Calculated properties

[PET-OMat-S (machine-learned potential)] Ag₃TaTe₄ [P4̄3m]: polycrystalline longitudinal sound velocity = 2.082 km s⁻¹, polycrystalline shear wave velocity = 1.057 km s⁻¹, Debye temperature from elastic wave velocities = 108.6 K
[DFT-PBEsol] Cs₂RuCl₄Br₂ [I4/mmm]: polycrystalline longitudinal sound velocity = 2.213 km s⁻¹, polycrystalline shear wave velocity = 1.231 km s⁻¹, Debye temperature from elastic wave velocities = 131.2 K
[DFT-HSE06] Nb₄CN₃ [Fmm2]: polycrystalline longitudinal sound velocity = 8.750 km s⁻¹, polycrystalline shear wave velocity = 5.172 km s⁻¹, Debye temperature from elastic wave velocities = 771.8 K
[PET-MAD-S 1.6 (machine-learned potential)] TiIrGe [F-43m]: polycrystalline longitudinal sound velocity = 4.592 km s⁻¹, polycrystalline shear wave velocity = 2.094 km s⁻¹, Debye temperature from elastic wave velocities = 270.4 K; vs experiment: TiIrGe (Pnma): Debye temperature 399 K (polycrystal, calorimetric, T^3 term of low-temperature specific heat)
[DFT-PBEsol] La2Sc4In3Ga3 [I4/mmm]: polycrystalline longitudinal sound velocity = 4.160 km s⁻¹, polycrystalline shear wave velocity = 2.178 km s⁻¹, Debye temperature from elastic wave velocities = 257.4 K
[DFT-PBEsol] Ga₂Al₂B₂Sb₅P [C2]: polycrystalline longitudinal sound velocity = 4.817 km s⁻¹, polycrystalline shear wave velocity = 2.710 km s⁻¹, Debye temperature from elastic wave velocities = 314.1 K
[DFT-PBEsol] ReW₃O₁₂ [Im3̄m]: polycrystalline longitudinal sound velocity = 7.739 km s⁻¹, polycrystalline shear wave velocity = 4.299 km s⁻¹, Debye temperature from elastic wave velocities = 597.7 K